Within PET-OMat-S (machine-learned potential), BeCdSSe in P3m1 is found to have an elastic constant C44 of 23.98 GPa, a ν (Hill average) of 0.323, a speed of sound (longitudinal, polycrystalline) of 4.414 km/s, a polycrystalline shear wave velocity of 2.259 km/s and a ΘD (elastic) of 270.9 K.

TiHfCO in P4/mmm was studied in SevenNet-0 (machine-learned potential), where its elastic constant C44 equals 68.28 GPa, its ν (Hill average) equals 0.324, its speed of sound (longitudinal, polycrystalline) equals 6.218 km/s, its polycrystalline shear wave velocity equals 3.175 km/s and its ΘD (elastic) equals 473.4 K.

potassium lanthanum sulfide in R3̄m was studied in PBEsol, where its elastic constant C44 equals 22.24 GPa, its ν (Hill average) equals 0.253, its speed of sound (longitudinal, polycrystalline) equals 4.506 km/s, its polycrystalline shear wave velocity equals 2.590 km/s and its ΘD (elastic) equals 281.4 K.

Experimentally, InN (P63mc) has a C44 of 55 GPa (film, grazing-incidence inelastic x-ray scattering). indium mononitride (uniaxial strain ∥ [0001]: -1%) was studied in PBEsol, where its elastic constant C44 equals 48.47 GPa, its E_strained − E_unstrained equals 0.835 meV per atom, its stress along the uniaxial loading direction (positive for tension) equals -1.683 GPa, its ν (Hill average) equals 0.328, its speed of sound (longitudinal, polycrystalline) equals 5.488 km/s and its polycrystalline shear wave velocity equals 2.776 km/s.

Au₃Pb in Pm3̄m was studied in PBEsol, where its elastic constant C44 equals 5.32 GPa, its ν (Hill average) equals 0.473, its speed of sound (longitudinal, polycrystalline) equals 2.658 km/s, its polycrystalline shear wave velocity equals 0.599 km/s and its ΘD (elastic) equals 75.69 K.

ordered Hg₀.₅Zn₀.₅S₀.₅Se₀.₅ in P3m1 was studied in LDA, where its elastic constant C44 equals 19.22 GPa, its ν (Hill average) equals 0.352, its speed of sound (longitudinal, polycrystalline) equals 3.699 km/s, its polycrystalline shear wave velocity equals 1.766 km/s and its ΘD (elastic) equals 208.3 K.

Within r2SCAN, TiWMoNi in F4̄3m is found to have an elastic constant C44 of 98.14 GPa, a free-carrier plasma energy averaged over all directions of 4.694 eV, a direction-averaged ρλ of 7.032 10⁻¹⁶ Ω m², a ν (Hill average) of 0.343, a speed of sound (longitudinal, polycrystalline) of 5.494 km/s and a polycrystalline shear wave velocity of 2.687 km/s.

Within PBEsol, GaBAs₂ in R3m (-2.25% biaxial strain parallel to (0001)) is found to have an elastic constant C44 of 51.99 GPa, an E_strained − E_unstrained of 12.99 meV per atom, a half-trace of the in-plane stress tensor (compression negative) of -4.795 GPa, a ν (Hill average) of 0.257, a speed of sound (longitudinal, polycrystalline) of 5.808 km/s and a polycrystalline shear wave velocity of 3.323 km/s.

As measured, V2C (phase not stated) has a Debye temperature of 490 K (calorimetric, low-temperature specific heat). vanadium hemicarbide in P3̄m1 was studied in PET-OMAD-S (machine-learned potential), where its elastic constant C44 equals 55.60 GPa, its ν (Hill average) equals 0.320, its speed of sound (longitudinal, polycrystalline) equals 7.513 km/s, its polycrystalline shear wave velocity equals 3.865 km/s and its ΘD (elastic) equals 587.3 K.

ordered Si₀.₅Sn₀.₅ in R3̄m was studied in PET-OMAD-S (machine-learned potential), where its elastic constant C44 equals 15.12 GPa, its ν (Hill average) equals 0.350, its estimated Vickers hardness (empirical correlation) equals 2.641 GPa, its speed of sound (longitudinal, polycrystalline) equals 4.062 km/s, its polycrystalline shear wave velocity equals 1.950 km/s and its ΘD (elastic) equals 218.9 K.

Within PET-OMAD-S (machine-learned potential), Nb₂CSi in P6̄m2 is found to have an elastic constant C44 of 142.3 GPa, a ν (Hill average) of 0.281, a speed of sound (longitudinal, polycrystalline) of 6.912 km/s, a polycrystalline shear wave velocity of 3.812 km/s and a ΘD (elastic) of 530.2 K.

HfNbCSi in P4/mmm was studied in PET-OMat-S (machine-learned potential), where its elastic constant C44 equals 48.14 GPa, its ν (Hill average) equals 0.289, its speed of sound (longitudinal, polycrystalline) equals 5.548 km/s, its polycrystalline shear wave velocity equals 3.020 km/s and its ΘD (elastic) equals 405.7 K.

CuAu-I ordered In₀.₅Ga₀.₅As was studied in PET-OMAD-S (machine-learned potential), where its elastic constant C44 equals 37.71 GPa, its ν (Hill average) equals 0.286, its estimated Vickers hardness (empirical correlation) equals 4.354 GPa, its speed of sound (longitudinal, polycrystalline) equals 4.196 km/s, its polycrystalline shear wave velocity equals 2.298 km/s and its ΘD (elastic) equals 259.4 K.

ZrVC₂ in P4/mmm was studied in PET-OMat-S (machine-learned potential), where its elastic constant C44 equals 152.0 GPa, its ν (Hill average) equals 0.219, its speed of sound (longitudinal, polycrystalline) equals 8.569 km/s, its polycrystalline shear wave velocity equals 5.138 km/s and its ΘD (elastic) equals 758.3 K.

Au₂CuAl in I4̄m2 was studied in EAM (force field) (remark: doubtful: it relaxed to a cell whose proportions differ from the given one's by over 8%), where its elastic constant C44 equals 51.78 GPa and its ν (Hill average) equals 0.372.

Pb₂ZnTe₃ in P3̄m1 was studied in PET-OMAD-S (machine-learned potential), where its elastic constant C44 equals 20.58 GPa, its ν (Hill average) equals 0.376, its speed of sound (longitudinal, polycrystalline) equals 2.752 km/s, its polycrystalline shear wave velocity equals 1.228 km/s and its ΘD (elastic) equals 133.6 K.